First-principles data

1. VMgSrF$_6$ in P$\bar{3}$1c, at a temperature of 600 K: r²SCAN+U frequency below which heat is carried (50%) 56 cm-1, frequency below which heat is carried (90%) 146 cm-1
2. PtMg in P4/mmm: DFT-r2SCAN (remark: doubtful) mean Fermi velocity 11.09 10⁵ m/s
3. Ge2Si in I4/mmm, dilute P solute: DFT-r2SCAN heat of solution of P 0.20 eV, heat of solution of P at saturation 0.56 eV, change of volume by one atom of P 0.1 Å³, excess of the heat at saturation over that from the element 0.36 eV
4. Mn$_4$YLaGe$_4$ in P4/mmm: r²SCAN+SOC magnetic anisotropy constant 0.61 MJ/m³, magnetic anisotropy energy 0.18 meV per magnetic atom
5. PuAgBaO$_5$ in C2/c: r²SCAN+U nearest neighbours (Pu–O) 1.87 Å, nearest neighbours (Ag–O) 2.16 Å, nearest neighbours (Ba–O) 2.66 Å
6. HfMgO$_3$ in Pnma: DFT-r2SCAN (remark: has imaginary modes; without LO-TO splitting) highest zone-center phonon 769 cm⁻¹
7. C$_3$H$_3$InO$_6$ in P6$_3$, substitutional Mg impurity at the In site (MgIn): r²SCAN+rVV10 with HSE06 band edges (remark: further charges may be stable) zero phonon line (electron capture at charge 0) 4.63 eV, relaxation energy (electron capture at charge 0) 1.57 eV, mean phonon energy (electron capture at charge 0) 84 meV, classical barrier to nonradiative capture (electron capture at charge 0) 1.48 eV, emission peak if radiative (electron capture at charge 0) 3.05 eV, emission width at 300 K (electron capture at charge 0) 0.89 eV
8. MgAgI3 in R-3: PET-MAD-S 1.6 (machine-learned potential) elastic constant C44 2.64 GPa, Poisson's ratio (Hill average) 0.309, longitudinal speed of sound in a polycrystal 2.145 km/s, transverse speed of sound in a polycrystal 1.127 km/s, elastic Debye temperature 115.1 K
9. Al$_2$YLaO$_6$ in Pmma, Pmma site ordering, fraction of unlike pairs = 33%: TPSS calculated band gap 4.07 eV
10. RhCr$_3$S$_6$ in R$\bar{3}$: DFT-r2SCAN gap slope with pressure -28.4 meV/GPa, calculated gap slope with log volume 2.34 eV, log moment slope with log volume 0.44, hydrostatic bulk modulus 82.4 GPa
11. RhMnLi$_3$O$_6$ in C2: r²SCAN+SOC spin magnetisation 0.11 T
12. AuBaGe in P2$_1$3: DFT-r2SCAN interband ε2 (3 eV) 18, interband ε2 (5 eV) 5.2
13. IrNbSe$_4$ in Pmn2$_1$: r²SCAN+rVV10 bulk over shear modulus 1.97, longitudinal sound speed 3.15 km/s, transverse sound speed 1.73 km/s, mean sound speed 1.93 km/s, Debye temperature 206 K, minimum lattice thermal conductivity 0.47 W/(m K)
14. La$_3$O$_2$F$_5$ in Pnma: DFT-r2SCAN nearest neighbours (La–O) 2.35 Å, nearest neighbours (La–F) 2.38 Å
15. Pd$_2$Mn in C2/m: SevenNet-0 (machine-learned potential) (remark: not the ground state; without LO-TO splitting) highest zone-center phonon 184 cm⁻¹
16. HoScO3 in Pnma, holes: r²SCAN+SOC Seebeck coefficient at 900 K (doping 1e+18 per cm³) 788 μV/K, Seebeck coefficient at 900 K (doping 1e+19 per cm³) 590 μV/K, Seebeck coefficient at 900 K (doping 1e+20 per cm³) 394 μV/K, Seebeck coefficient at 900 K (doping 1e+21 per cm³) 210 μV/K
17. C16H14OS in Pc: r²SCAN+rVV10 nearest neighbours (C–H) 1.08 Å, nearest neighbours (C–C) 1.36 Å, nearest neighbours (C–O) 1.36 Å, nearest neighbours (C–S) 1.73 Å
18. AlZnSr in C2/m: DFT-r2SCAN elastic constant (C11) 72.7 GPa, elastic constant (C12) 25.9 GPa, elastic constant (C13) 17.5 GPa, elastic constant (C22) 95.7 GPa, elastic constant (C23) 27.4 GPa, elastic constant (C33) 68.5 GPa
19. Au$_2$SiSe$_3$ in Cmc2$_1$: DFT-HSE06 (remark: doubtful: it relaxed to a cell whose proportions differ from the given one's by over 8%) formation energy -0.28 eV per atom
20. CuAgScY in P4mm, (110) surface, 9.5 Å thick film: DFT-r2SCAN mean distance to the nearest neighbour 2.744 Å, distance between the film's outermost nuclei 7.488 Å, shortest distance between two atoms 2.609 Å
21. Pt$_8$Ni in I4/mmm: DFT-r2SCAN formation energy -0.02 eV per atom
22. BiTe in P6$_3$/mmc: OFR2 (remark: doubtful) density of states within about 0.2 eV of the Fermi level 0.825 states/eV per atom, energy relative to the rocksalt structure 205.3 meV/atom
23. Pb4SnSTe4 in R-3m, +1% biaxial strain in the (10-10) plane: MS-B86bl calculated smallest direct gap 0.515 eV
24. Hf2MnVPt4 in Cmmm: DFT-HSE06 density of states within about 0.2 eV of the Fermi level 0.348 states/eV per atom, spin polarisation near the Fermi level 6.79 %, largest spin moment on one atom 4.393 μB
25. Fe$_4$LaCa$_3$C$_4$ in I4mm, (100) plane strained biaxially by -1.5%: DFT-r2SCAN lowest optical phonon at the zone centre (negative if imaginary) 87.73 cm⁻¹
26. CuCaN in Cmcm: r²SCAN shifted to the HSE06 gap refractive index at 589 nm (along a) 2.34, refractive index at 589 nm (along b) 2.84, refractive index at 589 nm (along c) 3.37
27. Pt$_4$Ca$_2$Ge$_3$P in P$\bar{4}$m2: DFT-r2SCAN states at the Fermi level 0.43 per eV per atom
28. brownmillerite-type GaFeCa$_2$O$_5$: r²SCAN+U shifted to the HSE06 gap onset of direct absorption at 1 per μm 3.57 eV, calculated onset above band gap 0.29 eV, onset of direct absorption at 10 per μm 4.61 eV, direct absorption at 589 nm 0.00 per μm, efficiency of an ideal solar cell 0.5 μm thick by direct absorption 1.3 %
29. Sn2GeAsP2 in Fmm2: DFT-r2SCAN elastic constant (C11) 178 GPa, elastic constant (C12) 48.6 GPa, elastic constant (C13) 21.0 GPa, elastic constant (C22) 179 GPa, elastic constant (C23) 25.1 GPa, elastic constant (C33) 101 GPa
30. V$_4$SrNa$_2$O$_{12}$ in P4/nbm, at a temperature of 300 K: DFT-r2SCAN lattice thermal conductivity (a) 1.7 W/(m K), lattice thermal conductivity (b) 1.7 W/(m K), lattice thermal conductivity (c) 1.7 W/(m K)
31. La2W4SiGe3C2 in I4mm, +1.6% uniaxial strain along [110], other dimensions held: PET-MAD-S 1.6 (machine-learned potential) lowest optical phonon at the zone centre (negative if imaginary) 81.64 cm⁻¹
32. CeRu3B2 in P6/mmm: DFT-r2SCAN volume 13.1 Å³ per atom; vs expt.: volume 13.19 Å³/atom (diffraction)